We ran r2SCAN on a (10-11) film of Al7Ta6 (about 13 Å thick, with gallium in place of the outermost aluminum) and found that its work function φ is 3.98 eV.
When the (100) surface of VFe (space group Pm-3m) (ending in Fe over V) is calculated with r2SCAN, the work function φ is 3.96 eV.
We ran r2SCAN on the (21-1) surface of V8MoGe (space group P2/m) and found that its work function φ is 4.54 eV.
When a (110) film of Ba2InZn (≈14-Å-thick layer) is calculated with r2SCAN, the work function φ is 2.57 eV.
When a (10-10) slab of Al3NiPdRhZr3 (space group P-6, #174) (Pd-terminated, with Zr beneath) is calculated with r2SCAN, the work function φ is 4.20 eV.
We ran r2SCAN on a (0001) slab of BPt3 (space group P6322, #182) and found that its work function φ is 5.60 eV.
We ran HSE12 on a (101) slab of Ir2Sc3Zn (space group P4/mmm, #123) (12.1 Å thick layer) and found that its work function φ is 3.77 eV.
We ran MS1 on a (101) slab of InMg2Rh3 (space group P4/mmm, #123) (11.9 Å thick layer) and found that its work function φ is 3.80 eV.
We ran r2SCAN on a (11-1) slab of BaPd5Sb4 (space group C2/m, #12) and found that its work function φ is 3.72 eV.
We ran LDA on a (11-20) slab of As2Cu2Y (space group P-3m1, #164) (6.0 Å thick layer) and found that its work function φ is 4.37 eV.
When the (10-10) surface of Mg5Bi (space group R32) (8.0 Å film) is calculated with r2SCAN+D3(BJ)-ATM, the work function φ is 3.44 eV.
Measurements on the (111) surface of Pt3Ti (Pm-3m) find a work function of 5.02 eV (single crystal, (111) face, ultraviolet photoelectron spectroscopy). We ran r2SCAN on a (111) slab of Cu3Au-type Pt3Ti (Pt3Ti-terminated, with Pt3Ti beneath) and found that its work function φ is 5.25 eV.